* CsCl-type CoGa: r2SCAN average volume per atom 11.5 A^3/atom; vs expt.: volume = 11.92 Å³/atom (diffraction)
* ZnF2 (Fd-3m): PBE total magnetic moment per atom 0.00 μB per atom
* Cs2HfF6 (P-3m1): DD-r²SCANH with spin-orbit coupling calculated bandgap 12.78 eV
* W (Im-3m): LDA elastic constant C44 149.3 GPa, VRH Poisson's ratio 0.300, isotropic aggregate VP 5.271 km/s, shear sound speed (polycrystalline) 2.818 km/s, Debye characteristic temperature from elastic data 376.7 K; vs expt.: C44 = 151 GPa (bcc, single crystal, 298 K), Poisson's ratio = 0.28 (wire), longitudinal speed of sound = 5.41 km/s (bulk (plate) velocity, drawn), transverse speed of sound = 2.89 km/s (ultrasonic), Debye temperature = 310 K (approximate value)
* CdCl2, sheet, +1% biaxial strain in its plane: PBEsol ΔE vs. the undeformed cell 1.060 meV/atom, average in-plane stress σ2D (+ tensile, − compressive) 0.396 N/m
* CoCrO4 (Cmcm): r²SCAN+rVV10 average volume per atom 11.4 A^3/atom; vs expt.: volume = 11.92 Å³/atom (diffraction)
* CsSnIO6 (Imma): r2SCAN density 5.67 g/cm^3, energy above the convex hull of competing phases 63 meV/atom, cohesive energy 3.60 eV/atom
* HgO (I4_1/acd): HSE06 calculated bandgap 2.76 eV; vs expt.: HgO (Pnma): band gap = 2.2 eV (at an unstated temperature)
* ZrLiSiAs (P4/nmm), (100) surface, 5.4 Å film: PBEsol vacuum work function 4.15 eV
* WNbSi4 (I41/amd): MACE-MPA-0 (machine-learned potential) minimum optical phonon frequency ω_min at the Γ point (imaginary modes negative) 123.5 cm⁻¹
* tavorite-type LiFe(SO4)F: r²SCAN+U density 3.23 g/cm^3, energy above the convex hull of competing phases 9 meV/atom; vs expt.: density = 3.23 g/cm³ (triclinic)
* Ga5Te6Cl3 (Pm): r²SCAN+rVV10 calculated bandgap 0.85 eV
* PdPtGe (I-4m2): PBE density of states N(E) averaged over approximately EF ± 0.2 eV 0.288 states/eV per atom, mean magnitude of the group velocity on the Fermi surface 9.435 10⁵ m/s
* diamond-cubic Ge (Fd-3m): PBE average volume per atom 24.0 A^3/atom; vs expt.: volume = 22.63 Å³/atom (diffraction)
* TiMo2 (I4/mmm): r2SCAN average volume per atom 15.7 A^3/atom
* InSnF3 (R3m): r2SCAN total magnetic moment per atom 0.00 μB per atom
* alpha-Al: PBEsol average volume per atom 16.2 A^3/atom; vs expt.: volume = 16.41 Å³/atom (diffraction)
* Zn2Se7 (C2): HSE06 calculated minimum vertical gap between the valence and conduction bands 1.66 eV
* CaB2S4 (I-4): DD-RSH-CAM calculated DD-RSH-CAM direct–fundamental gap difference Eg,dir − Eg 0.22 eV
* double perovskite Ba2TmNbO6: r2SCAN E_form -3.45 eV/atom
* ReAsO6 (R-3): HSE06 calculated bandgap 2.89 eV
* TiMnSi (P-62m), non-spin-polarized: r2SCAN density 5.65 g/cm^3, cohesive energy 4.79 eV/atom, total DOS at the Fermi energy 0.356 per eV per atom
* Fe2TeO6 (001) surface (P4_2/mnm), film thickness 4.5 Å: PBE (remark: not the ground state) total magnetic moment per atom 0.88 μB per atom
* ZnTe (F-43m), (001) biaxial strain, ε = +1%: LDA average volume per atom 27.3 A^3/atom; vs expt.: unstrained ZnTe (F-43m): volume = 28.08 Å³/atom (diffraction)